GaAuPAs [P3m1]; PBEsol; lowest zone-centre optic mode frequency (negative when imaginary): 48.04 cm^-1
TaVC2 [P-6m2]; PET-OMat-S (machine-learned potential); lowest zone-centre optic mode frequency (negative when imaginary): 221.2 cm^-1
Zr2CB [P-3m1]; PBEsol; lowest zone-centre optic mode frequency (negative when imaginary): 217.7 cm^-1
wurtzite InSb; PET-OMAD-S (machine-learned potential); lowest zone-centre optic mode frequency (negative when imaginary): 33.82 cm^-1
OsSi [P213], at the lattice parameters of CoSi; PET-OMAD-S (machine-learned potential); lowest zone-centre optic mode frequency (negative when imaginary): 174.1 cm^-1
MoHfSi4 [P4/mmm]; MACE-MPA-0 (machine-learned potential); lowest zone-centre optic mode frequency (negative when imaginary): 119.8 cm^-1
HfTaC2 [P4/mmm]; LDA; lowest zone-centre optic mode frequency (negative when imaginary): 165.5 cm^-1
hexagonal diamond Si [P63/mmc]; modified Tersoff (force field); lowest zone-centre optic mode frequency (negative when imaginary): 184.1 cm^-1
zinc-blende BP [F-43m], -4.5% biaxial strain in the (111) plane; PBEsol; lowest zone-centre optic mode frequency (negative when imaginary): 849.5 cm^-1; direction-averaged lattice contribution to the thermal conductivity at room temperature: 726.6 W m-1 K-1; lattice contribution to the thermal conductivity normal to the c axis at room temperature: 759.4 W m-1 K-1; lattice thermal conductivity κ_L along c at room temperature: 661.1 W m-1 K-1; lattice thermal conductivity (κ_xx + κ_yy + κ_zz)/3 at room temperature with one isotope per element: 867.6 W m-1 K-1 [expt.: unstrained BP (F-43m): thermal conductivity = 350 W/(m K) (300 K), thermal conductivity = 540 W/(m K)]
Pd2AuSbSn [P3m1]; PBEsol; lowest zone-centre optic mode frequency (negative when imaginary): 50.19 cm^-1
CdCl2-type CdBr2, biaxially strained by -1.2% in the (0001) plane; rev-vdW-DF2; lowest zone-centre optic mode frequency (negative when imaginary): 76.15 cm^-1; direction-averaged lattice contribution to the thermal conductivity at room temperature: 1.852 W m-1 K-1; lattice contribution to the thermal conductivity normal to the c axis at room temperature: 2.399 W m-1 K-1; lattice thermal conductivity κ_L along c at room temperature: 0.757 W m-1 K-1; lattice thermal conductivity (κ_xx + κ_yy + κ_zz)/3 at room temperature with one isotope per element: 1.859 W m-1 K-1
GaIn2N3 [P-3m1]; PBEsol; lowest zone-centre optic mode frequency (negative when imaginary): 105.5 cm^-1
hcp Mg [P63/mmc], biaxially strained by +1.5% in the (10-10) plane; PBE; lowest zone-centre optic mode frequency (negative when imaginary): 115.4 cm^-1
CaC2 [I4/mmm]; PET-OMAD-S (machine-learned potential); lowest zone-centre optic mode frequency (negative when imaginary): 222.1 cm^-1
AlCu2Ru [P-3m1]; PBEsol; lowest zone-centre optic mode frequency (negative when imaginary): 97.24 cm^-1; phonon contribution to the basal-plane electrical resistivity at room temperature: 18.79 μΩ·cm; phonon-limited resistivity along the c axis at room temperature: 26.03 μΩ·cm; electron-phonon coupling parameter: 0.539; conduction-electron mean free path at room temperature: 4.599 nm
antifluorite Rb2O [Fm-3m]; PBEsol; lowest zone-centre optic mode frequency (negative when imaginary): 106.8 cm^-1
AlGaN2 [P4/mmm], -1% uniaxial deformation along [001]; PBEsol; lowest zone-centre optic mode frequency (negative when imaginary): 220.7 cm^-1; direction-averaged lattice contribution to the thermal conductivity at room temperature: 25.17 W m-1 K-1; lattice contribution to the thermal conductivity normal to the c axis at room temperature: 26.35 W m-1 K-1; lattice thermal conductivity κ_L along c at room temperature: 22.79 W m-1 K-1; lattice thermal conductivity (κ_xx + κ_yy + κ_zz)/3 at room temperature with one isotope per element: 25.32 W m-1 K-1
GaInN2 [P3m1]; PBEsol; lowest zone-centre optic mode frequency (negative when imaginary): 64.06 cm^-1; direction-averaged lattice contribution to the thermal conductivity at room temperature: 58.16 W m-1 K-1; lattice contribution to the thermal conductivity normal to the c axis at room temperature: 67.86 W m-1 K-1; lattice thermal conductivity κ_L along c at room temperature: 38.76 W m-1 K-1; lattice thermal conductivity (κ_xx + κ_yy + κ_zz)/3 at room temperature with one isotope per element: 60.80 W m-1 K-1
rorisite (CaFCl); PBEsol; lowest zone-centre optic mode frequency (negative when imaginary): 140.6 cm^-1; direction-averaged lattice contribution to the thermal conductivity at room temperature: 3.425 W m-1 K-1; lattice contribution to the thermal conductivity normal to the c axis at room temperature: 4.110 W m-1 K-1; lattice thermal conductivity κ_L along c at room temperature: 2.055 W m-1 K-1; lattice thermal conductivity (κ_xx + κ_yy + κ_zz)/3 at room temperature with one isotope per element: 3.463 W m-1 K-1
α-B6O; PBEsol; lowest zone-centre optic mode frequency (negative when imaginary): 369.8 cm^-1; direction-averaged lattice contribution to the thermal conductivity at room temperature: 239.3 W m-1 K-1; lattice contribution to the thermal conductivity normal to the c axis at room temperature: 262.5 W m-1 K-1; lattice thermal conductivity κ_L along c at room temperature: 193.0 W m-1 K-1; lattice thermal conductivity (κ_xx + κ_yy + κ_zz)/3 at room temperature with one isotope per element: 274.0 W m-1 K-1
hexagonal close-packed Ru, pressurized to 1.5 GPa; EAM (force field); lowest zone-centre optic mode frequency (negative when imaginary): 155.7 cm^-1
Al5CuRuW [P4/mmm]; r2SCAN; lowest zone-centre optic mode frequency (negative when imaginary): 115.3 cm^-1
fluorite-type SrCl2, biaxially strained by +2% in the (001) plane; PBE+D3(BJ); lowest zone-centre optic mode frequency (negative when imaginary): 127.5 cm^-1
AlB2-type YB2; PBE; lowest zone-centre optic mode frequency (negative when imaginary): 347.3 cm^-1
fluorite-type LaH2, biaxially strained by +3% in the (001) plane; LDA; lowest zone-centre optic mode frequency (negative when imaginary): 825.8 cm^-1
sphalerite (ZnS), biaxially strained by +1.2% in the (001) plane; Stillinger-Weber (force field); lowest zone-centre optic mode frequency (negative when imaginary): 468.3 cm^-1
TiNb2C [P63/mmc]; PBEsol; lowest zone-centre optic mode frequency (negative when imaginary): -73.29 cm^-1
HfZrV2N4 [P4/mmm]; PBEsol; lowest zone-centre optic mode frequency (negative when imaginary): 97.47 cm^-1
antifluorite Li2S [Fm-3m], +4.5% shear strain between [110] and [001]; PBEsol; lowest zone-centre optic mode frequency (negative when imaginary): 310.5 cm^-1
Al2MgO4 spinel [Fd-3m]; PBEsol; lowest zone-centre optic mode frequency (negative when imaginary): 253.3 cm^-1; direction-averaged lattice contribution to the thermal conductivity at room temperature: 33.36 W m-1 K-1; lattice thermal conductivity (κ_xx + κ_yy + κ_zz)/3 at room temperature with one isotope per element: 33.76 W m-1 K-1 [expt.: thermal conductivity = 15.1 W/(m K) (spinel, ceramic)]
C15 V2Zr, at the lattice parameters of ZrMo2; PET-OMat-S (machine-learned potential); lowest zone-centre optic mode frequency (negative when imaginary): 20.87 cm^-1
L12 Cu3Pd, +1.6% biaxial strain parallel to (001), zero out-of-plane strain; PBEsol; lowest zone-centre optic mode frequency (negative when imaginary): 141.2 cm^-1; phonon contribution to the basal-plane electrical resistivity at room temperature: 3.046 μΩ·cm; phonon-limited resistivity along the c axis at room temperature: 2.961 μΩ·cm; electron-phonon coupling parameter: 0.126; conduction-electron mean free path at room temperature: 30.20 nm